Calculated properties

chalcopyrite CdGeP$_{2}$ | LDA | formation energy from the elements -0.09 eV atom⁻¹ [experimental value: formation enthalpy -97.2 kJ/mol]
TiSi$_{2}$ [Immm, #71], (010) slab, 15.4 Å film | PBE | density of states at the Fermi level 0.575 states/eV per atom
AlB$_{2}$N$_{2}$P [P3m1, #156] | HSE03 | calculated bandgap energy 0.63 eV
KNa$_{2}$In$_{2}$Bi$_{3}$ [Cmcm, #63] | r²SCAN+rVV10 | atomic volume 32.4 Å3/atom
Cu6Fe2SnS8 [P-4m2] | PBE | density 4.67 g/cm^3 | decomposition energy ΔE$_{d}$ (compound minus competing phases) -6 meV per atom | atomisation energy per atom 3.80 eV atom⁻¹ [experimental value: density 4.65 g/cm³ (mawsonite, X-ray density, X-ray diffraction)]
LaZrAs [I4/mmm, #139] | r²SCAN+rVV10 (remark: the magnetic order is undecided) | maximum magnetic moment on an individual atom 0.22 μ_B | μ$_{0M}$ 0.00 T | magnitude of the spin polarization at the Fermi level 0.0 % | min(E$_{non}$-FM) − E$_{FM}$ -4 meV per magnetic atom
NaPbTiRuO$_{6}$ [F$\bar{4}$3m, #216] | r²SCAN+rVV10 | density 6.78 g/cm^3 | decomposition energy ΔE$_{d}$ (compound minus competing phases) 34 meV per atom | atomisation energy per atom 5.29 eV atom⁻¹
SnGeTe$_{2}$ [P4/mmm, #123] | vdW-DF3-opt2 | formation energy from the elements -0.16 eV atom⁻¹
NaAs$_{4}$O$_{6}$Cl [C2/m, #12] | r²SCAN+rVV10 | magnetization M 0.00 μB/atom
SrCa$_{3}$S$_{4}$ [R$\bar{3}$m, #166] | HSEsol | calculated lowest direct bandgap 4.03 eV | density 2.97 g/cm^3 | decomposition energy ΔE$_{d}$ (compound minus competing phases) 9 meV per atom
Ca2Ag2Be15 [R-3m] | r2SCAN | magnetization M 0.00 μB/atom
Rb$_{2}$SrCr$_{2}$O$_{8}$ [R$\bar{3}$m, #166] | r2SCAN | atomic volume 15.9 Å3/atom
Ag$_{2}$ZrBr$_{6}$ [R$\bar{3}$, #148] | r²SCAN+rVV10 | energy cost of exfoliation per unit area (ΔE$_{exf}$) 13.2 meV Å⁻²
TiAu$_{2}$Al [Fm$\bar{3}$m, #225] | PBEsol (remark: without LO-TO splitting) | ω$_{max}$(Γ) 226 1/cm
NaCu$_{5}$S$_{3}$ [P6$_{3}$22, #182] | r2SCAN | density 5.01 g/cm^3 | decomposition energy ΔE$_{d}$ (compound minus competing phases) -15 meV per atom | atomisation energy per atom 3.71 eV atom⁻¹ | DOS at E$_{F}$ 0.06 per eV per atom
RbVCoH$_{6}$ [C2/m, #12] | r2SCAN | density 3.85 g/cm^3 | atomisation energy per atom 2.85 eV atom⁻¹ | DOS at E$_{F}$ 0.27 per eV per atom
wurtzite AlN [P6$_{3}$mc, #186], +0.75% uniaxial strain along [11-20] | HSE06@PBE | calculated lowest direct bandgap 5.468 eV [experimental value: unstrained AlN (wurtzite, P63mc): band gap 6.3 eV (298 K)]
RbPdH3 [Pm-3m] | r2SCAN | magnetization M 0.00 μB/atom
GaAl$_{2}$PSb$_{2}$ [Cm, #8] | PBEsol | CBM effective mass 0.23 m_0
Nb$_{2}$BeBP [P$\bar{6}$m2, #187] | r2SCAN | electron-phonon resistivity at 300 K 29.8 micro-ohm cm
SrGaSiH [P3m1, #156] | HSE06 | calculated lowest direct bandgap 1.73 eV | density 4.12 g/cm^3 | decomposition energy ΔE$_{d}$ (compound minus competing phases) -17 meV per atom
Ti2CuBe3 [R-3m] | r2SCAN | maximum magnetic moment on an individual atom 0.86 μ_B | μ$_{0M}$ 0.39 T | magnitude of the spin polarization at the Fermi level 7 % | min(E$_{non}$-FM) − E$_{FM}$ 70 meV per magnetic atom [experimental value: TiBe1.5Cu0.5 (alloy, Fd-3m): saturation moment per atom 0.08 μB (from spontaneous magnetization)]
HfZrS$_{4}$ [P2/m, #10], nanosheet, 1 layer | optB88-vdW | formation energy from the elements -1.79 eV atom⁻¹
hcp Y | MEAM (force field) | atomic volume 33.2 Å3/atom [experimental value: volume 33.18 Å³/atom (diffraction)]